First-principles data

formula, symmetry, system, method, remark, result, experimental value
tungsten trioxide, P2_1/c, -, DFT (r2SCAN), -, shortest W–O bond length 1.75 Å, -
Zr2AgAl, P4/mmm, uniaxial [110] strain of +1.5%, MS-B86bl, -, V/N 20 Å³/atom, -
P63/mmc Ti3Al(0001) on Pnna SnWO4(010), -, -, r2SCAN+rVV10, -, shortest distance across the interface 1.91 Å; potential step due to the interface dipole 0.640 eV, -
Ag2InGeS4, I-4, -, DFT (r2SCAN), -, dip position in the reflection spectrum 470 nm; reflectance at the local minimum of the reflection spectrum 21 %, -
Sr2Ru0.467Rh0.533O4, I4/mmm, random alloy, DFT (r2SCAN), -, V/N 14 Å³/atom, -
Ti12Sn3O30(NO2), C2, -, r2SCANh, the magnetic order is undecided, highest magnetic moment on any atom 0.21 μB; magnetisation μ_0M 0.02 T, -
CaMgB14, Imma, "Va_B, Wyckoff site 8h, x = 0, y = 0.14, z = 0.38", r2SCAN with HSE06 band edges, -, (-1/0) thermodynamic transition level above the valence band edge 1.45 eV; (-1/0) thermodynamic transition level below the conduction band edge 0.32 eV; (-2/-1) thermodynamic transition level above the valence band edge 1.61 eV; (-2/-1) thermodynamic transition level below the conduction band edge 0.17 eV, -
Sc4SbS3, Pmm2, -, DFT (PBEsol), without LO-TO splitting, ω_max(Γ) 328 cm⁻¹, -
BiPSe3, P21/m, on the lattice of BiAsSe3, evGW@r2SCAN, -, theoretical minimum direct band gap 1.034 eV, -
Co4Ni3Sn7, P6/mmm, -, DFT (r2SCAN), -, bulk modulus 136 GPa, -
Zr5NbCN5, P4/mmm, "Sb_Nb, 1 out of 4", DFT (PBEsol), -, density of states within about 0.4 eV of the Fermi energy 0.295 states/eV per atom, -
IrSnTe4, C2/m, "+4.5% uniaxial strain along [001], other dimensions held", hybrid DFT (HSE06), -, theoretical electronic band gap 0.0 eV, -
HfTi3Mo2Pt2, I4mm, -, MACE-MPA-0 (machine-learned potential), -, polycrystalline transverse sound velocity 2.295 km s⁻¹; Debye temperature Θ_D from the average sound velocity 302.1 K, -
aluminum monotelluride, C2/m, -, r2SCAN+rVV10, -, vibrational Helmholtz energy A_vib at 50 K 33 meV per atom; vibrational Helmholtz energy A_vib at 100 K 28 meV per atom; vibrational Helmholtz energy A_vib at 200 K 6 meV per atom; vibrational Helmholtz energy A_vib at 298 K -26 meV per atom; vibrational Helmholtz energy A_vib at 600 K -165 meV per atom; vibrational Helmholtz energy A_vib at 1000 K -409 meV per atom, -
Cu3TeS3Cl, R3m, -, DFT (r2SCAN), -, mean Cu Bader volume 13.7 Å3; mean Te Bader volume 26.0 Å3; mean S Bader volume 22.8 Å3; mean Cl Bader volume 24.5 Å3, -
VMoRu2, P4/mmm, -, DFT (r2SCAN), -, absolute value of the nuclear quadrupole coupling constant of molybdenum 0.591 MHz; highest Mo NQR frequency 0.177 MHz; Ru-site V_zz -0.13 ×10²¹ V/m²; Ru-site field-gradient asymmetry parameter 0.00; absolute value of the nuclear quadrupole coupling constant of ruthenium 1.39 MHz; highest Ru NQR frequency 0.418 MHz, -
HfCo4Ga, F-43m, -, r2SCAN with spin–orbit coupling, -, orbital magnetic moment of hafnium with spins along the a axis -0.024 μB; orbital magnetic moment of cobalt with spins along the a axis 0.086 μB, -
FePd15Sn4, P4/mmm, -, DFT (r2SCAN), -, V/N 16 Å³/atom, -
TiRu2, Fd-3m, -, hybrid DFT (HSE06), without LO-TO splitting, ω_max(Γ) 314 cm⁻¹, -
β-osmium tetraphosphide(111) slab, -, "P-terminated, with P and Os beneath", DFT (r2SCAN), -, "theoretical E_g,surf 0.00 eV", -
InMoIr2, P4/mmm, on the lattice of MgMoIr2, DFT (r2SCAN), -, mean nearest-neighbour (NN) spacing 2.694 Å; avg. NN distance at the In site (12 neighbors) 2.802 Å, -
InGaS3, P61, -, DFT (r2SCAN), -, G-modulus 18.8 GPa; elastic modulus 47.2 GPa; Poisson ratio 0.26; theoretical density 3.89 g cm⁻³; bulk modulus −V(∂P/∂V) 32.1 GPa; universal elastic anisotropy index 0.27, -
Al2VO(BO3)2, R32, -, r2SCAN+U, -, shortest B–O bond length 1.37 Å; shortest Al–O bond length 1.68 Å; shortest V–O bond length 2.20 Å, -
Hf3TiRh4Ge4, Pm, -, r2SCAN+SOC, -, theoretical electronic band gap 0.0 eV, -
Zr5TaRh6, C2/m, -, DFT (r2SCAN), -, Ta-site V_zz 6.79 ×10²¹ V/m²; Ta-site field-gradient asymmetry parameter 0.14; absolute value of the nuclear quadrupole coupling constant of tantalum 520 MHz; highest Ta NQR frequency 111 MHz, -
CaY2Te4, P2/m, -, r2SCAN with spin–orbit coupling, "The undoped crystal's own electrons and holes change the coefficient by 10 μV/K or more up to 10¹⁹ per cm³ at 900 K, and the second set's often at heavier doping and lower temperature too. Those values hang on the gap, and on giving electrons and holes the same relaxation time. r2SCAN usually makes a gap too narrow. HSE06 gives these bands a gap of 0.90 eV", Seebeck coefficient S of the undoped material in its most conductive direction at 300 K -190 μV K⁻¹; Seebeck coefficient S of the undoped material in its most conductive direction at 600 K -176 μV K⁻¹; Seebeck coefficient S of the undoped material in its most conductive direction at 900 K -148 μV K⁻¹; intrinsic Seebeck coefficient along the second most conductive axis at 300 K -170 μV K⁻¹; intrinsic Seebeck coefficient along the second most conductive axis at 600 K -186 μV K⁻¹; intrinsic Seebeck coefficient along the second most conductive axis at 900 K -167 μV K⁻¹, -
SnGeO4, I41md, "neutral O vacancy, site 8b at 0 0.19 0.27, O-rich", DFT (r2SCAN), -, energy of formation 4.3 eV, -
crystalline Pb on amorphous HfO2, -, -, r2SCAN with HSE06 band edges, a learned potential made the glass; doubtful, hole injection barrier 3.856 eV, -
AlN, F-43m, -3% biaxial strain in the (001) plane, DFT (r2SCAN), -, V/N 10 Å³/atom, unstrained AlN (P63mc): volume 10.43 Å³/atom (diffraction)
NiAu2Zn, P4mm, -, DFT (r2SCAN), -, "lightness in the CIE L*a*b* color space 81; CIELAB a* (+ red, − green) 0.00; b* 5; chroma (C*_ab) 5", -
AuCrS2, R-3m, temp. 300 K, DFT (r2SCAN), -, force from third-order IFCs as % of that from second-order IFCs at classical thermal displacements 17; four-phonon scattering as a percentage of all scattering of heat-carrying phonons 20; tunnelling contribution as a percentage of thermal conductivity 0.00, -
HgCd3Te4(001) slab, P-4m2, "terminated by a half layer of Hg, with Te beneath", r2SCAN+rVV10, -, isotropic surface stress f (tensile positive) 0.2 N/m, -